DFT results

Within r2SCAN+rVV10, RbTl2PbBr5 (space group Immm) is found to have a mean Bader basin volume (Rb) of 34.7 Å³, a mean Bader basin volume (Tl) of 34.4 Å³, a mean Bader basin volume (Pb) of 23.3 Å³ and a mean Bader basin volume (Br) of 42.2 Å³.
SrLaAg2Si2 (space group Pmma) was studied in SevenNet-l3i5 (machine-learned potential) (remark: doubtful: it relaxed to a cell whose proportions differ from the given one's by over 8%), where its energy of formation equals -0.44 eV/atom.
columbite-type NiV2O6 was studied in r2SCAN+U, where its elastic constant (C11) equals 267 GPa, its elastic constant (C12) equals 116 GPa, its elastic constant (C13) equals 118 GPa, its elastic constant (C22) equals 247 GPa, its elastic constant (C23) equals 125 GPa and its elastic constant (C33) equals 286 GPa.
Within DFT (r2SCAN), Pt2MnSi (space group Pmmm) is found to have a volume of 14.6 Å³/atom.
Within DFT (r2SCAN), Gd3Ni5Al19 (space group Cmcm) is found to have a volume of 16.1 Å³/atom. Measurements on it find a volume of 16.41 Å³/atom (diffraction).
ZrAuGa (space group F-43m) (carriers: holes) was studied in PBEsol, with HSE06's band energies, where its hole mobility from full matrix elements, along the best axis equals 66 cm²/(V s), its weighted hole mobility, the mobility times the density-of-states mass to the power 3/2 equals 260 cm²/(V s), its momentum relaxation time of holes equals 52 fs, its size of the Seebeck coefficient with 10¹⁸ holes per cm³, by that model equals 570 μV/K, its acoustic phonons' share of the holes' resistance, to the nearest 5% equals 45 % and its holes' density-of-states mass on HSE06's bands equals 2.52 mₑ.
The (110) surface of Hg3BeSe4 (space group I-42m) was studied in DFT (r2SCAN), where its surface energy equals 0.25 J/m2.
Ca3Ni8Ag (space group R3m) was studied in DFT (r2SCAN), where its magnetisation equals 0.17 T and its spin polarisation at Fermi level equals -40 %.
Within r2SCAN+rVV10, K2NpZr2S6 (space group C2/m) is found to have a volume of 25.6 Å³/atom.
AuScAs2O7 (space group C2) was studied in r2SCAN shifted to the HSE06 gap + SOC, where its onset of direct absorption at 1 per μm equals 3.56 eV, its calculated onset above band gap equals 0.60 eV, its onset of direct absorption at 10 per μm equals 4.73 eV, its direct absorption at 589 nm equals 0.00 per μm and its efficiency of an ideal solar cell 0.5 μm thick by direct absorption equals 1.0 %.
TlCuO2 (space group P63/mmc) was studied in TM, where its volume equals 15.4 Å³/atom.
CsCl-type MgRh (space group Pm-3m) was studied in DFT (r2SCAN), where its mean phonon frequency (Mg) equals 281 cm-1 and its mean phonon frequency (Rh) equals 130 cm-1.
Within r2SCAN+rVV10, amorphous Ta12.9La10.9Hf9.2O67 (remark: a learned potential made the glass) is found to have a Cahill-Pohl minimum thermal conductivity at 300 K of 0.75 W/(m K), a Cahill-Pohl minimum thermal conductivity at high temperature of 0.80 W/(m K), a longitudinal speed of sound of 4.22 km/s and a transverse speed of sound of 2.14 km/s.
Within DFT-PBEsol, Co5Ni (space group P-62m) is found to have a lowest optical phonon at the zone centre (negative if imaginary) of 174.4 cm⁻¹.
Cs2AcPuO6 (space group Fm-3m) was studied in DFT (r2SCAN), where its mean electron mass equals 28.00 m_e.
Na2Ir(OH)6 (space group P-1) was studied in r2SCAN+rVV10, where its Neel temperature equals 3.4 K, its mean field temperature equals 5.4 K, its Curie Weiss temperature equals -4.1 K, its magnon bandwidth equals 3.3 meV, its fastest magnon speed equals 1.8 km/s and its slowest magnon speed equals 0.36 km/s.